{"compound": "La4Sb2S3", "space_group": "P-3m1", "method": "optB88-vdW", "remark": "without LO-TO splitting", "highest optical phonon frequency at Γ [cm-1]": 228}
{"compound": "N", "space_group": "P6_3/mmc", "measured": "N2 (solid): refractive index 1.22 (at 488 nm, 60 K)", "method": "G0W0+BSE", "E_b (lowest direct exciton) [eV]": 6.213, "E_X (lowest bright state) [eV]": 12.23, "n at 589 nm including e–h interaction": 1.290}
{"compound": "Sb2S3", "space_group": "C2/m", "measured": "Sb2S3 (Pnma): smallest direct gap 1.72 eV (single crystal, optical absorption), band gap 1.68 eV", "method": "r²SCAN+rVV10", "theoretical E_g^dir [eV]": 1.38, "theoretical band gap in the presence of spin-orbit coupling [eV]": 1.31}
{"compound": "V3Ru4Ga", "space_group": "Pmmm", "method": "r2SCAN", "main component V_zz of the EFG tensor at Ga [×10²¹ V/m²]": -3.00, "η of the EFG at Ga": 0.96, "Ga quadrupolar coupling constant C_Q (absolute value) [MHz]": 12.4, "highest Ga NQR frequency [MHz]": 7.08}
{"compound": "GaAs", "system": "Zn migration by the interstitial mechanism, zinc-blende, charge +2", "method": "r2SCAN", "activation energy for 3D migration [eV]": 0.44}
{"compound": "BaIn2", "space_group": "Imma", "method": "r2SCAN", "shear modulus of elasticity [GPa]": 25.0, "modulus of elasticity [GPa]": 60.5, "negative ratio of transverse to axial strain": 0.21, "volumetric mass density [g/cc]": 6.23, "bulk modulus under hydrostatic loading [GPa]": 34.7, "elastic anisotropy index Aᵁ": 0.28}
{"compound": "Si", "system": "platinum–sulfur complex (Pt_Si–S_Si)", "method": "HSE06", "metastable (-/2-) defect level above the top of the valence band [eV]": 0.80, "metastable (-/2-) defect level below the bottom of the conduction band [eV]": 0.34}
{"compound": "TlAsSe2", "space_group": "R3m", "method": "LC-ωPBE+SOC", "lowest optical-branch frequency at the BZ center (negative for an imaginary mode) [cm-1]": -134.3}
{"compound": "Ba2Sc2Bi2S", "space_group": "I4/mmm", "system": "(101) facet, Bi-terminated, with Sc beneath", "method": "r²SCAN+rVV10", "work function [eV]": 3.9}
{"compound": "In2Al2PSb3", "space_group": "P3m1", "method": "PET-MAD-S 1.6 (machine-learned potential)", "E_form [eV/atom]": -0.3}
{"compound": "Fe2(SeO3)3·H2O", "space_group": "P2_1/c", "method": "r²SCAN+U", "electron DOS effective mass [mₑ]": 26, "effective density of states in the conduction band at 300 K [cm^-3]": 3.3e+21, "energy separation to the next conduction band of the same spin [eV]": 0.00, "m_h* [mₑ]": 6.1, "density of states effective mass of holes [mₑ]": 5.2, "valence band effective density of states N_v at 300 K [cm^-3]": 3e+20}
{"compound": "amorphous Co-Hf-Nb-Ta (18 at.% Hf, 10 at.% Nb and 7 at.% Ta, balance Co)", "method": "r2SCAN", "remark": "a learned potential made the glass", "harmonic phonon specific heat at 100 K [J/(g K)]": 0.171, "harmonic phonon specific heat at 150 K [J/(g K)]": 0.215, "harmonic phonon specific heat at 200 K [J/(g K)]": 0.236, "harmonic phonon specific heat at 250 K [J/(g K)]": 0.248, "harmonic phonon specific heat at 300 K [J/(g K)]": 0.254, "harmonic phonon specific heat at 400 K [J/(g K)]": 0.261}
{"compound": "Ag2Te", "space_group": "Cmcm", "measured": "Ag2Te (P21/c): volume 22.61 Å³/atom (diffraction)", "method": "HSE06", "volume [Å^3/atom]": 28}
{"compound": "Zr2Ni3IrSi4", "space_group": "P-4m2", "method": "r2SCAN", "remark": "metallic, and in good metals electrons carry most of the heat", "Pugh's ductility index (B/G)": 2.38, "longitudinal elastic wave velocity (v_l) [km/s]": 6.19, "S-wave velocity V_S [km/s]": 3.21, "average acoustic velocity [km/s]": 3.59, "θ_D [K]": 444, "theoretical minimum κ_L [W/(m K)]": 1.2}
{"compound": "Sb2S2Te", "space_group": "R3m", "method": "rVV10", "conduction-band effective mass [mₑ]": 0.50}
{"compound": "CaNb2F12", "space_group": "C2", "system": "mobile holes (h⁺)", "method": "r²SCAN + SOC", "remark": "The holes are so heavy that they may hop rather than move in bands, which the calculation assumes", "thermopower S with 1e+18 carriers/cm³ at 900 K [μV/K]": 979, "thermopower S with 1e+19 carriers/cm³ at 900 K [μV/K]": 781, "thermopower S with 1e+20 carriers/cm³ at 900 K [μV/K]": 583, "thermopower S with 1e+21 carriers/cm³ at 900 K [μV/K]": 384}
{"compound": "Ga2TeSe", "space_group": "P4mm", "method": "PBEsol", "E_form [eV/atom]": -0.3}
{"compound": "RuAl(110) on Zr-ended CaZrO3(010) (orthorhombic perovskite structure)", "method": "r²SCAN+rVV10", "remark": "this method failed a lab check: a work of adhesion's change between two substrates", "reversible work per unit area to separate the interface into two free surfaces [J/m^2]": 1.47, "metal–substrate work of adhesion W_a (not exceeding 2σ_metal) [J/m^2]": 1.47, "θ_c [°]": 117}
{"compound": "Co (0001)/YAlO3 (100)", "method": "r²SCAN+rVV10", "interfacial distance [Å]": 1.84}
{"compound": "Na2CN2", "space_group": "C2/m", "method": "r2SCAN", "minimum C–N interatomic distance [Å]": 1.23, "minimum Na–N interatomic distance [Å]": 2.40}
{"compound": "HfZr3O8", "space_group": "P-1", "method": "r2SCAN", "highest LO frequency of the IR-active modes [cm-1]": 805}
{"compound": "CsYZnTe3", "space_group": "Cmcm", "method": "r²SCAN+rVV10", "one-dimensional r.m.s. amplitude of vibration of cesium atoms at 0 K [Å]": 0.051, "one-dimensional r.m.s. amplitude of vibration of yttrium atoms at 0 K [Å]": 0.044, "one-dimensional r.m.s. amplitude of vibration of zinc atoms at 0 K [Å]": 0.052, "one-dimensional r.m.s. amplitude of vibration of tellurium atoms at 0 K [Å]": 0.041}
{"compound": "Li2ZnSiS4", "space_group": "Pc", "system": "no spin", "method": "r²SCAN+rVV10", "volume [Å^3/atom]": 19}
{"compound": "FeVO4", "space_group": "P-1", "method": "r²SCAN+U+rVV10", "elastic stiffness constant C11 [GPa]": 183, "elastic stiffness constant C12 [GPa]": 72.7, "elastic stiffness constant C13 [GPa]": 66.3, "elastic stiffness constant C22 [GPa]": 156, "elastic stiffness constant C23 [GPa]": 53.0, "elastic stiffness constant C33 [GPa]": 177}
{"compound": "K3NaTl2Cl6", "space_group": "C2/m", "method": "r²SCAN+rVV10", "main component V_zz of the EFG tensor at Na [×10²¹ V/m²]": -0.08, "η of the EFG at Na": 0.18, "Na quadrupolar coupling constant C_Q (absolute value) [MHz]": 0.200, "highest Na NQR frequency [MHz]": 0.101, "main component V_zz of the EFG tensor at Tl [×10²¹ V/m²]": 2.05, "η of the EFG at Tl": 0.06}
{"compound": "SrYGe", "space_group": "I4/mmm", "method": "r2SCAN", "shear modulus of elasticity [GPa]": 33, "modulus of elasticity [GPa]": 79}
{"compound": "InSb5Se4Te5", "system": "two-dimensional structure", "method": "MS1", "remark": "doubtful", "IP [eV]": 5.0}
{"compound": "Ba3Ni6V2O8(AsO4)4", "space_group": "P1", "method": "r²SCAN+U", "elastic stiffness constant C44 [GPa]": 48.5, "elastic stiffness constant C55 [GPa]": 59.6, "elastic stiffness constant C66 [GPa]": 44.5, "elastic stiffness constant C14 [GPa]": -1.5, "elastic stiffness constant C15 [GPa]": -0.4, "elastic stiffness constant C16 [GPa]": 1.9}
{"compound": "Rh2In3", "space_group": "P-3m1", "system": "(0001) facet, 16.4 Å film", "method": "HSEsol", "work function [eV]": 4.3}
{"compound": "Mg2Cd2SSe3", "space_group": "P3m1", "method": "HSE06", "lowest optical-branch frequency at the BZ center (negative for an imaginary mode) [cm-1]": 33.47}
{"compound": "InAl2TiO6", "space_group": "Pna2_1", "method": "r²SCAN+U", "remark": "the magnetic order is undecided", "maximum local moment m_max [μ_B]": 0.65, "magnetisation μ_0M [T]": 0.11, "energy change from FM to the most stable non-FM ordering [meV per magnetic atom]": 0.0}
{"compound": "Al2(CN2)3", "space_group": "R-3c", "system": "magnesium dopant on an aluminum site (Mg_Al), in equilibrium with the phases into which the crystal would decompose", "method": "r²SCAN with HSE06 band edges", "remark": "further charges may be stable", "formation energy at the VBM for charge state 0 [eV]": 1.56, "formation energy at the VBM for charge state -1 [eV]": 2.55}